DFT results

According to r2SCAN, CsNbN₂ (Fd3̄m) has a cell volume per atom of 22.0 Å³ per atom.
At the PBE level, TiNbO₄ (Cmmm) shows a cell volume per atom of 11.3 Å³ per atom.
At the PBE level, Ta3NbWB5 (Amm2) shows a cell volume per atom of 11.2 Å³ per atom.
According to rev-vdW-DF2, ThIBr (P6₃/mmc) has a cell volume per atom of 32.9 Å³ per atom.
At the r2SCAN+rVV10 level, EuCO3 (R32) shows a cell volume per atom of 14.1 Å³ per atom.
At the r2SCAN level, Zr₃Co₃Ga₃H₂ (P6̄2m) shows a cell volume per atom of 13.0 Å³ per atom.
At the r2SCAN level, B1 HfC shows a cell volume per atom of 12.5 Å³ per atom.
According to PET-MAD-S 1.6 (machine-learned potential), Rb₂SnI₆ (Fm3̄m) has a cell volume per atom of 43.4 Å³ per atom. In experiments on it, the volume is 43.36 Å³/atom (diffraction).
At the MACE-MPA-0 (machine-learned potential) level, cubic ZrC (at 6 GPa) shows a cell volume per atom of 13.0 Å³ per atom. When ZrC (Fm-3m) at ambient pressure is measured, the volume is 12.98 Å³/atom (298 K, diffraction).
At the r2SCAN+rVV10 level, AgPO3 (P212121) shows a cell volume per atom of 12.8 Å³ per atom. As measured, AgPO3 (P21/c) has a volume of 13.24 Å³/atom (293 K, diffraction).
At the r2SCAN+rVV10 level, KCr₃As₃ (P2₁/m) (no spin) shows a cell volume per atom of 20.5 Å³ per atom.
At the PET-MAD-S 1.6 (machine-learned potential) level, AlAs (+0.8% biaxial strain in the (111) plane) shows a cell volume per atom of 23.2 Å³ per atom. When unstrained AlAs (F-43m) is measured, the volume is 22.67 Å³/atom (diffraction).